compound  symmetry  functional  isotropic shear modulus [GPa]  isotropic Young's modulus [GPa]  isotropic Poisson's ratio  elastic constant C11 [GPa]  elastic constant C12 [GPa]  elastic constant C13 [GPa]  expt.
orthorhombic calcium stannate  -  RPBE  73.9  187  0.263  246  78.9  89.1  shear modulus 89.3 GPa (powder, ultrasonic interferometry)
orthorhombic lead hafnate  Pbam, #55  PBE  70.4  176  0.251  175  74.0  54.3  -
B1 calcium selenide  -  rVV10  33.7  82.6  0.226  112  19.4  19.4  -
hP12-WB2  P63/mmc  vdW-DF-cx  226  553  0.221  601  152  194  -